Calculated properties

Formula	Symmetry	System	Method	Remark	Result	observed
Rb3Mo2Cl9	P-3m1	-	r²SCAN+U	-	computed direct band gap 3.28 eV	-
Th2SnPo	P6_3/mmc, No. 194	-	DFT (r2SCAN)	-	formation energy from the elements -0.79 eV per atom	-
γ-CuBr	F-43m	-	r²SCAN+D4	-	density ρ 5.35 g/cm³	density 5.06 g/cm³ (sphalerite)
SrPbS2	R-3m	-	r²SCAN+rVV10	-	formation energy from the elements -1.57 eV per atom	-
cubic double perovskite Sr2AlSbO6	-	-	DFT (r2SCAN)	-	volume 11.7 Å³ per atom	-
RuAsTe	P2_1/c, No. 14	-	DFT (r2SCAN)	-	formation energy from the elements -0.34 eV per atom	-
TlBe2F5	P31m, No. 157	-	r²SCAN+rVV10	-	volume 12.9 Å³ per atom	TlBe2F5 (P2/c): volume 14.79 Å³/atom (diffraction)
Ca2MnMoO6	R-3, No. 148	-	r²SCAN+U	-	computed direct band gap 0.67 eV	-
C15 LaRh2	Fd-3m	-	DFT (PBE)	-	volume 19.1 Å³ per atom	volume 18.49 Å³/atom (diffraction)
BaCdO2	P4/mmm, No. 123	-	DFT (PBEsol)	-	Debye temperature from elastic constants 311.1 K	-
B2 IrAl	Pm-3m, No. 221	-	DFT-LDA	doubtful	density of electronic states g(E) within roughly 0.2 eV on either side of the Fermi level 0.305 states/eV per atom; average electron speed at the Fermi level 4.205 10⁵ m/s	-
Na4BeP2	R-3m, No. 166	-	r²SCAN+rVV10	-	volume 23.0 Å³ per atom	-
NaMn4O8	P1, No. 1	-	r²SCAN+U	the magnetic order is undecided	maximum local magnetic moment 3.24 μ_B; spontaneous magnetization 0.00 T; min(E_non-FM) − EFM -3 meV per magnetic atom	-
Ba3Cd2As4	C2/m	-	DFT (r2SCAN)	-	formation energy from the elements -1.05 eV per atom	-
CsLuCdSe3	Cmcm, No. 63	-	DFT (r2SCAN)	-	formation energy from the elements -1.55 eV per atom	-
anti-ReO3 Cu3N	-	temperature: 300, doping: 20	DFT (r2SCAN)	-	n-type conductivity mass at 300 K and a doping level of 10²⁰ cm⁻³ 0.23 m₀; n-type Fermi surface complexity factor Nv*K* at 10²⁰ cm⁻³ and 300 K 6.0; best-axis power factor S²σ at optimal electron doping at 300 K for a relaxation time of 10 fs 12.3 μW/(cm K²); transport effective mass of holes for p = 10²⁰ cm⁻³ at 300 K 0.70 m₀; p-type Nv*K* at 300 K and a carrier density of 10²⁰ cm⁻³ 4.5; best-axis power factor S²σ at optimal hole doping at 300 K for a relaxation time of 10 fs 15.1 μW/(cm K²)	-
Gd3Cu3Sb4	I-43d, No. 220	-	DFT (r2SCAN)	-	magnetization M 0.70 μB/atom	-
K4SeS	P4/mmm	-	DFT (r2SCAN)	-	G_VRH 9.17 GPa; isotropic Young's modulus in the Voigt–Reuss–Hill (VRH) scheme 23.69 GPa; mixing energy relative to K2Se and K2S in the Fm-3m structure 3.046 meV/atom; νH 0.292; longitudinal sound speed in the polycrystalline material 3.884 km s⁻¹; transverse wave speed cT in a polycrystalline solid 2.106 km s⁻¹	-
Sr4Cl5F3	Pm, No. 6	-	DFT (r2SCAN)	-	electronic contribution to the dielectric constant 2.81; min. optical phonon freq. 71 cm-1; highest phonon frequency 340 cm-1	-
wurtzite-stannite Li2CdGeS4	-	-	r²SCAN+rVV10	-	density ρ 3.24 g/cm³; formation energy with respect to competing phases -11 meV/atom; crystal binding energy relative to isolated atoms 3.61 eV per atom	-
GdPt4Si2	Cmmm	-	DFT (PBE)	-	formation energy from the elements -0.85 eV per atom	-
Zr3B4C	R-3m	-	r²SCAN, at 300 K with vibrations	-	V(300 K) from r2SCAN with phonon contributions 11.10 Å³ per atom	-
rock salt BaO	-	-	PET-OMAD-S (machine-learned potential)	-	G_VRH 38.11 GPa; isotropic Young's modulus in the Voigt–Reuss–Hill (VRH) scheme 97.31 GPa; elastic tensor component C11 132.6 GPa; elastic tensor component C12 42.67 GPa; elastic tensor component C44 34.13 GPa; νH 0.277	shear modulus 35.55 GPa (rock salt, single crystal, 298 K, Hill average from single-crystal constants, ultrasonic pulse), C11 125.7 GPa (single crystal, 293 K, ultrasonic), C12 48.1 GPa (single crystal, 293 K, ultrasonic), C44 34 GPa (single crystal, single-crystal ultrasonics), Poisson's ratio 0.256 (rock salt, single crystal, 298 K, Hill average from single-crystal constants, ultrasonic pulse)
KYTiS4	Pmma, No. 51	-	r²SCAN+rVV10	-	volume 26.4 Å³ per atom	-